DFT results

Na3US4 [P2/c] was studied in DFT (r2SCAN), where its volume equals 22.8 Å3/atom.
Within DFT (r2SCAN), Ni2Cu7Sn3 [P3m1] (at 10 GPa) is found to have a volume of 12.9 Å3/atom.
orthorhombic tin(II) tungstate [Ama2, No. 40] was studied in r2SCANh, where its volume equals 13.7 Å3/atom. Experiment gives SnWO4 (Pnna) a volume of 13.65 Å³/atom (diffraction).
Within r2SCAN+U, SrCa3Mn2O8 [P4mm] is found to have a volume of 11.8 Å3/atom.